Simulation summary

Within r2SCAN+rVV10, P6₃/mmc PtSn(101̄0) deposited on Im3̄m Ta(110) is found to have a W_sep of 3.18 J m⁻², a shortest distance across the interface of 2.69 angstrom and a CPD of -0.46 eV.

Within DFT-LDA, Cd2Al2Se5 [P-3m1] is found to have a single-crystal elastic constant C33 of 54.73 GPa, a single-crystal elastic constant C44 of 13.50 GPa and a polycrystalline Poisson's ratio ν (Hill average) of 0.301.

MoHfO₄ [C2/m, monoclinic] was studied in r2SCAN+U, where its mean on-site force constant Φii of Hf equals 325 N/m, its mean on-site force constant Φii of Mo equals 416 N/m and its mean on-site force constant Φii of O equals 214 N/m.

CB electrons in elemental phosphorus (P) [P3̄m1, trigonal] was studied in r2SCAN with spin–orbit coupling (remark: The undoped crystal's own electrons and holes change the coefficient by 10 μV/K or more up to 10¹⁹ per cm³ at 600 K and up to 10²⁰ at 900 K, and the second set's often at heavier doping and lower temperature too. Those values hang on the gap, and on giving electrons and holes the same relaxation time. r2SCAN usually makes a gap too narrow. HSE06 gives these bands a gap of 0.81 eV), where its Seebeck coefficient α for a doping density of 1e+18/cm³ at room temperature equals -513 μV K⁻¹, its Seebeck coefficient α for a doping density of 1e+19/cm³ at room temperature equals -320 μV K⁻¹, its Seebeck coefficient α for a doping density of 1e+20/cm³ at room temperature equals -144 μV K⁻¹ and its Seebeck coefficient α for a doping density of 1e+21/cm³ at room temperature equals -54 μV K⁻¹.

Dy₂PmK₃S₆ [C2/m, monoclinic] was studied in r2SCAN+rVV10 shifted to the HSE06 gap, where its refractive index n (λ → ∞) equals 2.16, its electronic part of the relative permittivity (εel) equals 4.68, its n at 589 nm equals 2.27, its double refraction at long wavelengths equals 0.109, its 589 nm birefringence equals 0.138 and its constringence equals 15.

Within GGA-PBEsol, sodium trichloride (NaCl₃) [R3̄m, rhombohedral] (+0.5% uniaxial strain along [1-100]) (remark: doubtful) is found to have a lattice constant a of 4.378 angstrom.

Gd₃BO₃S₃ [P1̄, triclinic] was studied in r²SCAN, where its calculated smallest direct gap equals 1.86 eV.

The (001) surface of Ba5Sc2Ti2O11F2 [I4/mmm] was studied in r²SCAN, where its surface energy γ equals 0.30 J m⁻².

Ag substituting for Pd (4-fold site) in Ba2YPd3Sb4 [C222] (1 in 9) was studied in r²SCAN, where its substitution energy equals 0.27 eV.

TiMoGe [Pmmn] was studied in r²SCAN, where its principal EFG component Vzz at the Ti site equals -3.34 ×10²¹ V/m², its Ti-site field-gradient asymmetry parameter equals 0.47, its Ti quadrupolar coupling constant CQ (absolute value) equals 19.9 MHz, its maximum titanium nuclear quadrupole resonance (NQR) frequency equals 4.18 MHz, its principal EFG component Vzz at the Mo site equals -4.02 ×10²¹ V/m² and its Mo-site field-gradient asymmetry parameter equals 0.52.

GaCo₂Y₂ [C2/c, monoclinic] was studied in r²SCAN, where its elastic shear modulus equals 32.5 GPa, its Young's modulus E equals 86.4 GPa, its Poisson ratio (ν) equals 0.33, its theoretical density equals 6.57 g/cm^3, its bulk modulus under hydrostatic loading equals 82.8 GPa and its AU equals 0.27.

Ga₁₆Ni₇Hf₆ [Fm3̄m, cubic] was studied in r²SCAN, where its E_f equals -0.49 eV per atom.

ZrFe2SiC [Cmcm] was studied in r²SCAN, where its calculated E_gap equals 0.00 eV.

Within r²SCAN, AuCoCa₂N [P4/mmm, tetragonal] is found to have an elastic tensor component C11 of 142 GPa, an elastic tensor component C12 of 31.5 GPa, an elastic tensor component C13 of 39.7 GPa, an elastic tensor component C33 of 274 GPa, an elastic tensor component C44 of 35.3 GPa and an elastic tensor component C66 of 28.2 GPa.

Within r²SCAN, Np₂LaRb₃O₉ [P3̄m1, trigonal] is found to have a cell volume per atom of 16.8 Å³ per atom.

HBO2 [Pna21] was studied in r²SCAN, where its cell volume per atom equals 6.9 Å³ per atom. In the lab, HBO2 (P21/c) shows a volume of 8.79 Å³/atom (183 K, diffraction).

OsCs₄O₄ [C2/m, monoclinic] (metal: Cs) was studied in r²SCAN, where its cathodic limit vs. Cs equals 0.17 V, its theoretical Cs capacity of the first reduction plateau equals 273 mAh/g, its oxidation potential vs. Cs metal equals 0.71 V and its specific capacity for cesium removal in the first oxidation step equals 34 mAh/g.

A Nd substitutional on Na in NaKTe [Pnma, orthorhombic] was studied in r2SCAN+rVV10 with HSE06 band edges (remark: further charges may be stable), where its ZPL for capture of a valence-band hole (initial charge state +1) equals 2.08 eV, its relaxation energy E_rel (hole capture, initial charge +1) equals 0.42 eV, its ⟨ħω⟩ (h⁺ capture, initial q = +1) equals 17 meV, its lower bound on the HR factor for hole capture at charge +1 equals 25.1, its classical hole capture barrier from the configuration coordinate diagram (initial charge +1) equals 1.62 eV and its photoluminescence peak energy for radiative recombination of a valence-band hole with the defect in charge state +1 equals 1.66 eV.

Within r²SCAN, Cs2PtF4Cl2 [I4/mmm] is found to have a cell volume per atom of 23.0 Å³ per atom.

Within HSE, NiCo₃Ta₂Si₄ [C222, orthorhombic] (remark: doubtful: the cell isn't fully relaxed) is found to have a calculated E_gap of 0.00 eV.

Y₄PSeS₂ [P2/m, monoclinic] was studied in r²SCAN, where its reflectance at 450 nm equals 12 %, its reflectance at 550 nm equals 30 %, its reflectance at 633 nm equals 65 % and its reflectance at 650 nm equals 69 %.

Within r²SCAN, Al₁₂Ag₇Sr₂ [P6̄, hexagonal] is found to have a n(Ag 4d) per atom summed over filled states of 9.7, a centre of gravity of the occupied Ag 4d states with respect to the Fermi energy of -6.14 eV, a n(Al 3p) per atom summed over filled states of 2.4 and a centre of gravity of the occupied Al 3p states with respect to the Fermi energy of -3.56 eV.

Zn₂Rh₄HfGe [P4/mmm, tetragonal] was studied in HSE, where its calculated E_gap equals 0.00 eV.

WCrIn₂O₈ [Cmmm, orthorhombic] was studied in r2SCAN+U, where its ⟨q_Bader⟩(In) equals 2.04 e, its ⟨q_Bader⟩(Cr) equals 2.10 e, its ⟨q_Bader⟩(W) equals 3.26 e and its ⟨q_Bader⟩(O) equals -1.18 e.

Within r2SCAN+rVV10, Im3̄m Fe(100) deposited on P4mm BaTiO₃(100) (remark: this method failed a lab check: work of separation) is found to have a W_sep of 2.89 J m⁻².

Within HSE, CdSb4Te7 [P-3m1] is found to have a calculated E_gap of 0.32 eV.

Within r2SCAN+rVV10 with HSE06 band edges, a Ho substitutional on Ba in Mg₂BaP₂ [P3̄m1, trigonal] (in the growth that favours it most) is found to have a defect formation energy at the valence band maximum (q = +1) of -0.51 eV and a defect formation energy at the valence band maximum (q = 0) of 1.25 eV.

Hf2Ru5AlB2 [P4/mbm] was studied in r²SCAN, where its Drude plasma frequency equals 3.61 eV, its root mean square (RMS) electron velocity on the Fermi surface equals 3.46 ×10⁵ m/s, its ρλ equals 15.2 ×10⁻¹⁶ Ω m², its lowest free-carrier plasma energy equals 2.66 eV, its largest principal plasma frequency equals 4.99 eV and its electrical resistivity times electron mean free path (ρ·λ) for transport along the best axis equals 9.10 ×10⁻¹⁶ Ω m².

Within r2SCAN+rVV10, Sr2Au2BiSb [P-6m2] is found to have an ε′(633 nm) of 17 and an ε2 at 633 nm of 24.

Al₂InNP₂ [I4̄m2, tetragonal] (+2.25% shear strain between [100] and [001]) was studied in r²SCAN, where its strain energy equals 1.655 meV/atom and its shearing stress (τ) equals 1.325 GPa.

Zn₂Mg₉Ca [I4₁/amd, tetragonal] was studied in r²SCAN, where its spectral width of the hyperbolic regime equals 0.00 eV and its average interband ε₂ between 800 and 2500 nm equals 82.

Within optPBE-vdW, Zn₅MgS₄Se₂ [P3m1, trigonal] (+2% biaxial strain in the (0001) plane) is found to have a calculated E_gap of 1.42 eV.